Calculated properties

compound	space group	theory	remark	formation energy [eV/atom]	lab value
ZrRuAu2	P4/mmm	DFT (r2SCAN)	-	-0.43	-
Ca3Ag4In7	C2/m	DFT (r2SCAN)	-	-0.36	-
cubic Cs$_3$Ge	I$\bar{4}$3m, #217	DFT (r2SCAN)	-	-0.05	-
NbNi4Pd2Zn	P-4m2	MACE-MPA-0 (machine-learned potential)	-	-0.27	-
Zn3Hg3Se5Te	C2/m	DFT-PBEsol	-	-0.19	-
Sc6Zr2N	C2/c	DFT (r2SCAN)	-	-0.44	-
monoclinic PdTe$_2$Se$_3$	Pm, #6	SCAN	doubtful: it includes the strain energy of another functional's geometry	-0.18	-
trigonal FeCl$_3$	P312, #149	r2SCAN+U+rVV10	-	-1.05	FeCl3 (R-3): formation enthalpy -399.4 kJ/mol (298.15 K, quoted from published thermochemical data)